Computed values

Formula & Symmetry & System & Theory & Remark & Result & expt. \\
\hline
monoclinic As4 Ba2 Mg2 U1 & C2/m & - & r2SCAN+rVV10 & - & N(E$_{F}$) 0.21 per eV per atom & - \\
MnZrSe3 & C2/m & - & r2SCAN meta-GGA & - & magnetic moment per atom 0.00 μ_B/atom & - \\
hexagonal Ba1 Zn1 & P6$_{3}$/mmc & - & r2SCAN+rVV10 & metallic, and in good metals electrons carry most of the heat & B/G 2.62; longitudinal elastic wave velocity (v$_{l}$) 2.18 km s⁻¹; transverse wave speed c$_{T}$ 1.10 km s⁻¹; Debye-averaged speed of sound 1.23 km s⁻¹; Debye temperature 108 K; minimum phonon thermal conductivity 0.21 W m-1 K-1 & - \\
monoclinic As1 Cu3 S3 & C2/c & - & r2SCAN meta-GGA & - & main component V$_{zz}$ of the EFG tensor at As -17.3 ×10²¹ V/m²; EFG asymmetry (As) 0.10; As quadrupolar coupling magnitude 130 MHz; highest pure quadrupole resonance frequency of arsenic 65.1 MHz & - \\
cubic Co2 Sc1 Sn1 & Fm$\bar{3}$m & at 5 GPa & PET-OMat-S (machine-learned potential) & - & cell volume per atom 14.5 Å^3/atom & Co2 Sc1 Sn1 (Fm-3m) at ambient pressure: volume 14.81 Å³/atom (diffraction) \\
orthorhombic N1 Sc3 Se1 & Cmcm & - & r2SCAN meta-GGA & - & interband part of Im ε(ω) at a photon energy of 0.5 eV 26; interband part of Im ε(ω) at a photon energy of 0.75 eV 14; interband part of Im ε(ω) at a photon energy of 1 eV 17; interband part of Im ε(ω) at a photon energy of 1.25 eV 19; interband part of Im ε(ω) at a photon energy of 1.5 eV 17; interband part of Im ε(ω) at a photon energy of 2 eV 10 & - \\
tetragonal O4 Rh1 Sb1 (101) surface & I4$_{1}$md & terminated by half a layer of Sb over O, from the bulk band edges & HSE06 hybrid DFT & - & surface electron affinity 4.39 eV & - \\
trigonal Al8 Hf1 Sc3 & P3m1 & - & MACE-MPA-0 (machine-learned potential) & - & softest optical mode frequency at q = 0 (negative if unstable) 96.50 cm-1 & - \\
rhombohedral Al2 Au1 Ba1 & R$\bar{3}$m & - & r2SCAN meta-GGA & - & density of states at the Fermi energy including spin-orbit interaction 0.42 per eV per atom & - \\
Nb2RhAu & P4/mmm & - & r2SCAN meta-GGA & - & EFG asymmetry (Nb) 0.00; main component V$_{zz}$ of the EFG tensor at Rh 1.80 ×10²¹ V/m²; EFG asymmetry (Rh) 0.00 & - \\
triclinic Ba1 Cu2 S1 Se3 Sn1 & P1 & - & r2SCAN+rVV10 shifted to the HSE06 gap & - & calculated blueshift of the absorption onset from the bandgap 0.04 eV; energy at which direct absorption first reaches 10 per micrometre 2.36 eV; optical absorption coefficient for vertical transitions at a wavelength of 589 nm 4.5 per μm; maximum theoretical PV efficiency for a 0.5-micrometer-thick absorber (direct absorption only) 26.1 % & - \\
rhombohedral Ba1 F6 Tl2 Zn1 & R$\bar{3}$ & - & r2SCAN meta-GGA & - & effective mass of electrons in the (001) plane 0.57 m_e; electron m* (∥ c) 0.45 m_e & - \\
orthorhombic PdSe$_{2}$ & - & - & DFT-LDA & - & ΔH$_{f}$ -0.31 eV atom⁻¹ & - \\
trigonal Hg1 Np1 O6 Sc1 & P312 & - & HSE06 hybrid DFT & - & calculated minimum direct band gap 2.82 eV; calculated SOC-corrected band gap 2.16 eV; calculated direct gap E$_{g}$,dir with spin-orbit coupling included 2.33 eV & - \\
orthorhombic In1 Rh1 Sc1 & Pnma & - & r2SCAN meta-GGA & - & ΔH$_{f}$ -0.76 eV atom⁻¹ & - \\
YPd5Si & P4/mmm & - & r2SCAN meta-GGA & - & 4d-projected local density of states at the Fermi level per eV per yttrium atom 0.15; 4d-projected local density of states at the Fermi level per eV per palladium atom 0.049; 3p-projected local density of states at the Fermi level per eV per silicon atom 0.13 & - \\
cubic Au1 In12 La4 & Im$\bar{3}$m & - & r2SCAN meta-GGA & - & lanthanum 5d occupation number per atom 2.4; La 5d-band center vs. E$_{F}$ (occupied states) -2.20 eV; lanthanum 4f occupation number per atom 0.1; La 4f-band center vs. E$_{F}$ (occupied states) -1.17 eV; gold 5d occupation number per atom 9.6; Au 5d-band center vs. E$_{F}$ (occupied states) -5.27 eV & - \\
HfSe$_{2}$ monolayer with a SiO$_{2}$ (101) (P4$_{1}$2$_{1}$2) overlayer, which rearranged & - & - & r2SCAN+rVV10 & this method missed its lab check & bulk-crystal DC dielectric constant of the film material in the thickness direction 4.01; bulk high-frequency dielectric constant of the film material along the film normal 2.25 & - \\
monoclinic C$_{8}$H$_{12}$O$_{6}$P$_{2}$ & P2$_{1}$/c & - & r2SCAN+rVV10 & - & mean Bader atomic volume of carbon 10.8 Å3; mean Bader atomic volume of hydrogen 4.6 Å3; mean Bader atomic volume of phosphorus 3.5 Å3; mean Bader atomic volume of oxygen 17.8 Å3 & - \\
2H-TaSe$_{2}$ & P6$_{3}$/mmc & - & TM & - & average DOS within approximately ±0.2 eV of the Fermi level 0.805 states/eV per atom & - \\
tetragonal Cu2 F2 Se1 Sr2 Te1 & P4mm & - & r2SCAN meta-GGA & - & pressure derivative of the band gap 73.2 meV/GPa; calculated band-gap deformation potential dE_g/d ln V -4.45 eV; calculated derivative of the smallest direct gap with respect to ln V -4.45 eV; K 60.8 GPa & - \\
hexagonal As1 Ni1 Y1 & P6$_{3}$/mmc & - & DFT (PBEsol) & - & incompressibility 120 GPa & - \\
tetragonal Cu3 Pt4 Si1 (001) surface & I4/mmm & - & RPA, on RPBE's structures & - & adsorption energy of CO in the random phase approximation -0.90 eV & - \\
YPd2Au4 & I4/mmm & - & r2SCAN meta-GGA & - & plasma frequency ω$_{p}$ 4.47 eV; rms electron group velocity at E$_{F}$ 5.67 ×10⁵ m/s; bulk resistivity × electron mean free path 15.2 ×10⁻¹⁶ Ω m²; lowest plasma frequency ω$_{p}$ 3.42 eV; Drude plasma energy (maximum over directions) 4.91 eV; product of bulk resistivity and mean free path (ρ$_{0λ}$) along the optimal axis 12.9 ×10⁻¹⁶ Ω m² & - \\
rhombohedral B2 Br8 K1 Rb1 & R$\bar{3}$ & - & r2SCAN+rVV10 & - & calculated energy gap 5.18 eV & - \\
tetragonal Au1 I4 K5 & I4/mmm & - & DFT (PBEsol) & - & ΔH$_{f}$ -1.30 eV atom⁻¹ & - \\
trigonal Hf2 Se3 Te3 Ti1 & P3m1 & at 0.5 GPa & rVV10 & - & cell volume per atom 27.1 Å^3/atom & - \\
monoclinic Cs1 Hf2 I9 & P2/c & - & r2SCAN+rVV10 & - & cell volume per atom 41.4 Å^3/atom & - \\
trigonal Ba1 O8 S2 Zn1 & P$\bar{3}$ & - & r2SCAN meta-GGA & - & electron DOS mass m$_{de}$ 0.53 m_e; CB effective density of states at 300 K 9.6e+18 cm^-3; gap to the next-higher conduction band 1.78 eV; hole effective mass m$_{h}$* 3.2 m_e; m$_{h}$* (DOS) 6.0 m_e; 300 K effective density of valence-band states N$_{V}$ 3.7e+20 cm^-3 & - \\
rhombohedral Hg1 S4 Te2 Zn5 & R3 & strained +3% in shear between [11$\bar{2}$0] and [0001] & DFT-LDA & - & strain energy 1.239 meV per atom; shearing stress 0.596 GPa & - \\
Gd3Cu3Sb4 & I-43d & - & r2SCAN meta-GGA & - & vibrational free energy at 50 K 22 meV per atom; vibrational free energy at 100 K 17 meV per atom; vibrational free energy at 200 K -8 meV per atom; vibrational free energy at 298 K -44 meV per atom; vibrational free energy at 600 K -199 meV per atom; vibrational free energy at 1000 K -465 meV per atom & - \\
monoclinic Al1 O6 Sc1 Y2 & P2$_{1}$/c & electrons in the conduction band & r2SCAN + SOC & - & Seebeck coefficient α for a doping density of 1e+18/cm³ at 300 K -542 μV/K; Seebeck coefficient α for a doping density of 1e+19/cm³ at 300 K -346 μV/K; Seebeck coefficient α for a doping density of 1e+20/cm³ at 300 K -164 μV/K; Seebeck coefficient α for a doping density of 1e+21/cm³ at 300 K -42 μV/K & - \\